Calculated properties

## Na$_3$I$_2$Br in I4/mmm, tetragonal
r2SCAN+rVV10 results
distance to the next valence band: 0.00 eV

## amorphous Mo56Fe27Zr11W6
DFT-r2SCAN results
remark: a learned potential made the glass; some cells are partly ordered
harmonic heat capacity (500 K): 0.272 J/(g K)
harmonic heat capacity (600 K): 0.274 J/(g K)

## YPtPdIn, (110) film, about 12 Å thick, with Cd for the outermost In
DFT-HSE06 results
computed band gap: 0.00 eV

## ScAl$_3$N$_4$ in Pmn2$_1$, orthorhombic
DFT-HSE06 results
energy of formation: -1.54 eV/atom

## WAs in Cmcm, +3% biaxial strain in the (001) plane, other dimensions held
PET-OMAD-S (machine-learned potential) results
energy relative to the unstrained cell: 39.21 meV/atom
mean in-plane stress, positive in tension: 12.23 GPa

## Mg$_2$Ir$_5$ZnP$_2$ in P4/mbm, tetragonal
DFT-r2SCAN results
permittivity at 633 nm (ε1): -0.96
permittivity at 633 nm (ε2): 15

## Ni$_2$Pt$_6$Sn in C2/m, monoclinic
DFT-r2SCAN results
plasma frequency: 2.70 eV
rms Fermi velocity: 2.27 ×10⁵ m/s
resistivity times mean free path: 17.5 ×10⁻¹⁶ Ω m²
lowest plasma frequency: 1.97 eV
highest plasma frequency: 3.14 eV
resistivity times mean free path along best axis: 14.4 ×10⁻¹⁶ Ω m²

## HfZr$_2$TiN$_2$ in Amm2, orthorhombic
SevenNet-0 (machine-learned potential) results
lowest optical phonon at the zone centre (negative if imaginary): -38.33 cm⁻¹

## Hf$_2$TiPt$_9$ in P-3m1, trigonal, -2.25% biaxial strain parallel to (0001), zero out-of-plane strain
DFT-HSE06 results
density of states within about 0.4 eV of the Fermi level: 0.262 states/eV per atom
energy relative to the unstrained cell: 32.55 meV/atom
mean in-plane stress, positive in tension: -15.82 GPa

## NbSeCl$_3$ in P2/c, monoclinic
r2SCAN+rVV10 results
elastic constant (C44): 7.0 GPa
elastic constant (C55): 9.7 GPa
elastic constant (C66): 1.5 GPa
elastic constant (C15): -1.1 GPa
elastic constant (C25): -0.3 GPa
elastic constant (C35): -7.9 GPa

## Cs$_3$Hg$_2$SnBr$_9$ in P-3m1, trigonal
r2SCAN+rVV10 results
electrons per atom (filled shells, Cs 5p): 6.0
band centre from the Fermi level (filled shells, Cs 5p): -8.27 eV
electrons per atom (filled shells, Hg 5d): 10
band centre from the Fermi level (filled shells, Hg 5d): -6.94 eV
electrons per atom (filled shells, Sn 5s): 1.8
band centre from the Fermi level (filled shells, Sn 5s): -5.84 eV

## Ti4VGa3 in I4/mcm
DFT-r2SCAN results
quadrupole coupling size (V): 4.66 MHz
highest NQR line (V): 0.998 MHz

## Y4SeS2 in R-3m, (10-11) surface, 13.3 Å film
DFT-HSE06 results
density of states within about 0.2 eV of the Fermi level: 0.504 states/eV per atom

## Ni2GaS4 in Fd-3m
DFT-r2SCAN results
bulk modulus: 105 GPa

## Ti$_2$NbBi in P4/mmm, tetragonal
DFT-r2SCAN results
unscreened plasma energy of free electrons: 3.83 eV
least unscreened plasma energy over polarisations: 3.42 eV
lowest plasmon: 17.56 eV
sunlight absorbed by an opaque piece: 43 %
daylight through a 10 nm film: 18 %
width of hyperbolic range: 0.00 eV

## W$_3$MoS$_8$ in P-6m2, hexagonal
r2SCAN + spin-orbit coupling results
remark: The undoped crystal's own electrons and holes change the coefficient by 10 μV/K or more up to 10¹⁸ per cm³ at 900 K, and the second set's often at heavier doping and lower temperature too. Those values hang on the gap, and on giving electrons and holes the same relaxation time. r2SCAN usually makes a gap too narrow
undoped conductivity over relaxation time (a, 600 K): 0.00078 ×10¹⁸ per Ω m s
undoped conductivity over relaxation time (a, 900 K): 0.029 ×10¹⁸ per Ω m s

## B-type Sc2O3 in C2/m, +1.5% uniaxial strain along [001], other dimensions held
DFT-PBEsol results
static permittivity: 25.9
experiment: unstrained Sc2O3 (Ia-3): static permittivity = 14

## CaGaAlSe$_4$ in P4/nbm, tetragonal
DFT-HSE06 results
computed band gap: 3.29 eV

## Sr$_2$CaRh$_4$As$_3$ in P-4m2, tetragonal
DFT-r2SCAN results
bulk modulus: 102 GPa

## WMo2C3 in P-62m, neutral B interstitial, 36-atom cell
DFT-r2SCAN results
density of states within about 0.4 eV of the Fermi level: 0.150 states/eV per atom

## In3GaP3Sb in R3m, -1.5% uniaxial strain along [1-100]
DFT-PBEsol results
volume: 25.9 Å³/atom

## In3PS3 in Cm
DFT-HSE06 results
energy of formation: -0.55 eV/atom

## rhombohedral NaErS$_2$ (0001) with a tetragonal Ti$_5$Si$_4$ (100) overlayer
r2SCAN+rVV10 with HSE06 band edges results
remark: this method failed a lab check: a barrier's change between two metals on one substrate; 4f levels left out
electron barrier: 0.621 eV
hole barrier: 2.52 eV

## MnTiO$_3$ (manganese(II) titanate) in C2/m, monoclinic
r2SCAN+U results
nearest neighbours (Ti–O): 1.82 Å
nearest neighbours (Mn–O): 2.13 Å